GGA-PBEsol gives Au2InSn3 in #115 a N(E) within ~0.2 eV of E_F of 0.373 states/eV per atom, an intraband plasma frequency ω_p (isotropic average) of 5.991 eV, an in-plane Drude plasma frequency of 5.824 eV, an intraband plasma energy for polarisation parallel to the c axis of 6.312 eV, a ρ × λ (directional average) of 13.45 10⁻¹⁶ Ω m² and a basal-plane ρλ of 13.87 10⁻¹⁶ Ω m².
r2SCAN meta-GGA predicts that LaAuGa in #12 has a spectral width of the indefinite-permittivity range of 0.00 eV and an average interband ε₂ between 800 and 2500 nm of 33.
r2SCAN meta-GGA predicts that ZrTiSnC in #186 has an orbital-resolved DOS at E_F for Zr 4d (eV⁻¹ per Zr atom) of 0.57, an orbital-resolved DOS at E_F for Ti 3d (eV⁻¹ per Ti atom) of 0.75, an orbital-resolved DOS at E_F for Sn 5s (eV⁻¹ per Sn atom) of 0.020, an orbital-resolved DOS at E_F for Sn 5p (eV⁻¹ per Sn atom) of 0.22 and an orbital-resolved DOS at E_F for C 2p (eV⁻¹ per C atom) of 0.057.
HSE06 hybrid DFT predicts that interstitial H in Ba4TiSb4 in P42/nmc has a (+/0) thermodynamic transition level above the valence band edge of 0.62 eV, a (+/0) thermodynamic transition level below the conduction band edge of 0.46 eV, a (0/−) thermodynamic transition level above the valence band edge of 0.92 eV and a (0/−) thermodynamic transition level below the conduction band edge of 0.16 eV.
r2SCAN+rVV10 shifted to the HSE06 gap gives SiS2 in #14 a long-wavelength refractive index of 2.17, an ε_∞ of 4.73, an index of refraction n for 589 nm light of 2.24, a Δn(λ → ∞) of 0.128, a 589 nm birefringence of 0.147 and a reciprocal dispersive power of 24.
B3LYP gives fergusonite SmNbO4 (remark: 4f levels left out) a theoretical min. direct gap of 5.98 eV. As measured, SmNbO4 (C2/c) has a band gap of 4.95 eV (monoclinic fergusonite, powder, UV-vis diffuse reflectance).
r2SCAN+rVV10 predicts that SnGeS4 in C2/m has an elastic constant C11 of 34.8 GPa, an elastic constant C12 of 18.0 GPa, an elastic constant C13 of 31.4 GPa, an elastic constant C22 of 147 GPa, an elastic constant C23 of 35.3 GPa and an elastic constant C33 of 105 GPa.
r2SCAN+U+rVV10 predicts that NiTc3O8 in #166 has a shear modulus G of 48 GPa and an E-modulus of 121 GPa.
PET-OMAD-S (machine-learned potential) gives CsKNa2Cd4P4 in #107 a shear modulus (VRH average) of 12.79 GPa, an aggregate Young's modulus Y (VRH) of 31.91 GPa, a single-crystal elastic constant C11 of 57.21 GPa, a single-crystal elastic constant C12 of 25.69 GPa, a single-crystal elastic constant C13 of 12.54 GPa and a single-crystal elastic constant C33 of 16.90 GPa.
r2SCAN and HSE06 predicts that gamma-MnS (remark: signs depend on the cell's orientation) has an e15 of -0.10 C/m2, an e31 of -0.18 C/m2 and an e33 of 0.27 C/m2.
r2SCAN+U gives MnO(SO4) in #15 a total magnetic moment per atom of 0.00 Bohr magnetons per atom.
r2SCAN+rVV10 shifted to the HSE06 gap gives BaScSe3 in #12 a n(589 nm) at 6° from the a axis of 2.68, a n (E ∥ b, λ = 589 nm) of 2.70 and a principal refractive index at 589 nm (axis nearly normal to the ab plane) of 3.38.
r2SCAN meta-GGA gives NaYTe4O10 in #133 an effective hole mass parallel to the ab plane of 9.8 m0 and a hole effective mass along the c axis of 6.8 m0.
HSE06 hybrid DFT gives LaBr2F in R3m a theoretical electronic band gap of 4.90 eV.
r2SCAN+rVV10 predicts that the (331) Pd7Te surface in #225 has a specific surface energy of 1.70 J m⁻².
r2SCAN shifted to the HSE06 gap predicts that LiBa4Bi3O12 in #229 has a long-wavelength refractive index of 2.14, an ε_∞ of 4.59, an index of refraction n for 589 nm light of 2.31, an E_onset (direct absorption, α = 1/μm) of 2.33 eV, a theoretical excess of the optical onset over the energy gap of 0.40 eV and an E_onset (direct absorption, α = 10/μm) of 3.24 eV.
GGA-PBEsol gives ZrSiO4 in #141 ((110) biaxial strain, ε = +1.5%) a static ε_r of 13.4. Experiment gives unstrained ZrSiO4 (tetragonal, I41/amd) a static permittivity of 12.
r2SCAN+D3(BJ) predicts that C2I4O2Pt2 in #15 (external pressure of 2 GPa) (remark: doubtful) has a directionally averaged hole effective mass (harmonic mean) of 1.667 m0.
GGA-PBEsol predicts that Ru2Al3 in I4/mmm (+2% uniaxial strain along [100], other dimensions held) has a N(E) within ~0.2 eV of E_F of 0.279 states/eV per atom, a strain energy of 5.442 meV per atom and a tension-positive uniaxial stress of 6.366 GPa.
r2SCAN+rVV10 predicts that CoGaSb2 in #4 has a crystal density of 7.44 g/cm³, a decomposition energy ΔE_d (compound minus competing phases) of 127 meV per atom, a crystal binding energy relative to isolated atoms of 3.46 eV/atom and an electronic DOS g(E_F) of 0.21 per eV per atom.
r2SCAN+rVV10 predicts that Pm-3m ScAl3(100) on I-42d ZnSnSb2(100) (remark: this method failed a lab check: work of separation) has a work of interfacial separation of 1.19 J m⁻².
r2SCAN with HSE06 band edges gives Cl on O's site in Y2WO6 in P212121 (site 4a at 0.18 0.64 0.82) (remark: further charges may be stable) a (+/0) thermodynamic transition level above the valence band edge of 3.94 eV and a (+/0) thermodynamic transition level below the conduction band edge of 1.05 eV.
GGA-PBEsol gives TiMoN in #74 a compression modulus of 232 GPa.
r2SCAN+rVV10 predicts that C14H21BrO3 in #4 has an electron effective mass along [010] of 1.3 m0, an electron mass parallel to the c-axis of 1.5 m0 and an electron effective mass perpendicular to the bc plane of 25 m0.
r2SCAN meta-GGA gives beta-Y2Si2O7 in #12 (temperature: 300) a phonon thermal conductivity κ_ph in the direction where it is highest, from the Boltzmann equation with r2SCAN at 300 K of 10.67 W/m·K, a direction-averaged phonon thermal conductivity of the isotopically pure crystal at 300 K from the Boltzmann transport equation with r2SCAN of 8.29 W/m·K, a four-phonon contribution to the total scattering rate of heat-carrying phonons at 300 K (BTE, r2SCAN) of 17.0 %, a thermal-conductivity-weighted median phonon mean free path at 300 K from r2SCAN BTE calculations of 35.0 nm, a κ_ph,a (300 K, r2SCAN BTE) of 10.61 W/m·K and a κ_L along b at 300 K (r2SCAN, phonon BTE) of 6.15 W/m·K. In the lab, it shows a thermal conductivity of 5.4 W/(m K) (295 K).
HSE06 hybrid DFT gives Li3AlH6 in #14 a theoretical min. direct gap of 4.87 eV and a theoretical energy gap including spin-orbit interaction of 4.44 eV.
r2SCAN meta-GGA gives AgAu7Al2 in #139 an Ag 4d PDOS per atom integrated over occupied states of 9.9, a normalized first moment of the occupied Ag 4d projected density of states about E_F of -4.41 eV, an Au 5d PDOS per atom integrated over occupied states of 9.7, a normalized first moment of the occupied Au 5d projected density of states about E_F of -4.77 eV, an Al 3p PDOS per atom integrated over occupied states of 2.5 and a normalized first moment of the occupied Al 3p projected density of states about E_F of -4.26 eV.
r2SCAN+rVV10 predicts that Pb3Zn2S2Se3 in #160 has a m_e* of 0.21 m0.
r2SCAN meta-GGA predicts that Mg7BeSi16O40 in #3 has a mean atomic volume of 14.2 Å³ per atom.
r2SCAN meta-GGA predicts that Cr2Pt8P in P4/mmm (remark: metallic, and in good metals electrons carry most of the heat) has a B/G of 2.90, a P-wave velocity V_P of 4.47 km/s, a shear-wave speed c_s of 2.18 km/s, an average speed of sound of 2.44 km/s, a θ_Debye of 295 K and a theoretical minimum κ_L of 0.81 W/m·K.
r2SCAN meta-GGA gives the (11-21) HfNbMn3Ga surface in #186 a specific surface energy of 2.17 J m⁻².
HSE06 + SOC predicts that conduction electrons in LiAs in #14 has a Seebeck coefficient at 600 K and a carrier concentration of 1e+18 cm⁻³ of -582 uV/K, a Seebeck coefficient at 600 K and a carrier concentration of 1e+19 cm⁻³ of -385 uV/K, a Seebeck coefficient at 600 K and a carrier concentration of 1e+20 cm⁻³ of -201 uV/K and a Seebeck coefficient at 600 K and a carrier concentration of 1e+21 cm⁻³ of -82 uV/K.